Calculated properties

* Pt4SeS3 [P-42m], gap: G0W0, wavelength: 193, period: 100, width: 30, height: 150: r2SCAN with the gap of G0W0@r2SCAN, with independent particles index of refraction of the film at 193 nm 2.37, film k at 193 nm 1.49
* Bi₂Se₂Te [C2/m]: r2SCAN+D3(BJ) cell volume per atom 31.1 A^3/atom; vs expt.: Bi2Se2Te (R-3m): volume = 29.43 Å³/atom (diffraction)
* AsBiCaO₆Zn [P2₁/c]: r²SCAN density ρ 5.62 g/cm3, cohesive energy Ec 4.49 eV atom⁻¹
* Ag2HgSnF8 [P2/m]: r²SCAN conduction-band effective mass 0.56 mₑ
* B1 magnesium selenide: G0W0+BSE index of refraction at 589 nm (excitons included) 2.689; vs expt.: refractive index = 2.44 (rock salt, at 589 nm)
* K4RhIr3S8 [R-3m]: r2SCAN shifted to the HSE06 gap n(E ⊥ c) at 589 nm 3.43, real part of the refractive index for E ∥ c at 589 nm 2.71
* strontium scandium sulfide (SrSc₂S₄) [Pnma]: HSE06 calculated Eg^dir 2.33 eV, calculated band gap with SOC 2.32 eV
* calcium yttrium sulfide (CaY₂S₄) [Pnma]: r²SCAN dominant Raman mode frequency 315 cm-1, percentage of the total Raman spectral area in the strongest line 20, Raman efficiency of the strongest peak 150 ×10⁻⁹ per cm per sr, differential Raman cross section per unit volume summed over all lines 730 ×10⁻⁹ per cm per sr, average ion-clamped dielectric constant 5.54
* rubidium lithium fluoride (Rb₃Li₂F₆) [Fmmm]: r²SCAN orbital-resolved DOS at EF for F 2p (eV⁻¹ per F atom) 0.66
* F₆RhSb [R3̄]: SevenNet-0 (machine-learned potential) elastic tensor component C44 38.70 GPa, Poisson's ratio (Voigt–Reuss–Hill average) 0.105, longitudinal sound velocity vl (polycrystalline) 3.332 km s⁻¹, vt (polycrystal) 2.214 km s⁻¹, ΘD (elastic) 293.1 K
* bismuth copper indium selenide (BiCu₂InSe₄) [I4̄2m]: r2SCAN+rVV10 E(VB) − E(VB−1) 0.00 eV
* zircon-type lutetium vanadate [I4₁/amd]: r²SCAN mean coefficient of linear thermal expansion at 1000 K 5.2 10⁻⁶/K, mean coefficient of linear thermal expansion at 1300 K 5.3 10⁻⁶/K
* Ni3Si [Pm-3m]: PET-OMat-S (machine-learned potential) cell volume per atom 10.7 A^3/atom
* potassium beryllium arsenide (K₄BeAs₂) [R3̄m]: HSE06 + SOC intrinsic a-axis thermopower at 900 K -755 uV/K, intrinsic Scc(900 K) -859 uV/K
* F₃O₃V₂ [P1]: r2SCAN+U energy above hull (E_hull) 14 meV per atom, density ρ 3.49 g/cm3
* sodium calcium neptunium sulfide (Na₃Ca₂NpS₆) [C2/m]: r²SCAN conduction-band effective mass 3.70 mₑ